{"compound": "IrSn4", "space_group": "I41/acd", "method": "r2SCAN meta-GGA", "bulk modulus [GPa]": 83}
{"compound": "Ca2Au2AsP", "space_group": "No. 187", "method": "r2SCAN meta-GGA", "bulk modulus [GPa]": 73}
{"compound": "Sc2Mo3GeB2", "space_group": "No. 121", "method": "r2SCAN meta-GGA", "bulk modulus [GPa]": 165}
{"compound": "DyCo3NiC", "space_group": "P6/mmm", "method": "r2SCAN meta-GGA", "bulk modulus [GPa]": 186}
{"compound": "Mg6Ag5In", "space_group": "No. 71", "method": "r2SCAN meta-GGA", "bulk modulus [GPa]": 66}
{"compound": "Ca2Rh2Sb", "space_group": "No. 15", "method": "r2SCAN meta-GGA", "bulk modulus [GPa]": 79}
{"compound": "Rh3In2Ga", "space_group": "No. 65", "method": "r2SCAN meta-GGA", "bulk modulus [GPa]": 181}
{"compound": "Hf2Au2InGa", "space_group": "No. 160", "system": "1 + 1 superlattice", "method": "r2SCAN meta-GGA", "bulk modulus [GPa]": 132}
{"compound": "La3Rh4Al2", "space_group": "No. 12", "method": "r2SCAN meta-GGA", "bulk modulus [GPa]": 96}
{"compound": "C4H8BNaO4", "space_group": "No. 15", "method": "r²SCAN+rVV10", "bulk modulus [GPa]": 14}
{"compound": "bismite (bismuth(III) oxide)", "method": "r²SCAN+rVV10", "bulk modulus [GPa]": 68, "measured": "bulk modulus 85.4 GPa (alpha, monoclinic, powder, 300 K, high-pressure synchrotron XRD)"}
{"compound": "B2 HfCo", "method": "r2SCAN meta-GGA", "bulk modulus [GPa]": 151}
{"compound": "ordered Ga0.5Al0.5Se", "space_group": "No. 187", "method": "rev-vdW-DF2", "bulk modulus [GPa]": 30}
{"compound": "TaVTe3", "space_group": "C2/m", "method": "r²SCAN+rVV10", "bulk modulus [GPa]": 34}
{"compound": "Y2PtTe", "space_group": "No. 166", "method": "r²SCAN+rVV10", "bulk modulus [GPa]": 73}
{"compound": "half-Heusler ZrIrSb", "method": "r2SCAN meta-GGA", "bulk modulus [GPa]": 163}